Ba2Cu2Hg (R-3m) by r2SCAN meta-GGA -> density 6.42 g/cm³, energy above competing phases 86 meV/atom, cohesive energy 2.64 eV/atom, states at Fermi level 0.87 per eV per atom
SmTiO3Cl (C2/m) by r2SCAN meta-GGA -> volume 15.6 Å³ per atom [measured: volume 15.44 Å³/atom (diffraction)]